Simulation summary

At the PET-MAD-S 1.6 (machine-learned potential) level, La2O2Se (P-3m1) (+0.75% uniaxial strain along [0001]) shows an atomic volume of 20.7 Å3/atom. In the lab, unstrained La2O2Se (P-3m1) shows a volume of 20.44 Å³/atom (diffraction). According to PBE+D3(BJ), monoclinic Hf3S4Se2 (Cm, no. 8) has an average spacing between adjacent layers of 5.875 angstrom. According to r²SCAN, orthorhombic NiLaSrO4 (Cmcm, no. 63) has a theoretical density of 6.43 g/cc, an energy above the convex hull of competing phases of -9 meV per atom and a cohesion energy of 5.76 eV atom⁻¹. At the r²SCAN level, double perovskite TiMgLa2O6 shows a calculated minimum direct energy gap of 3.68 eV.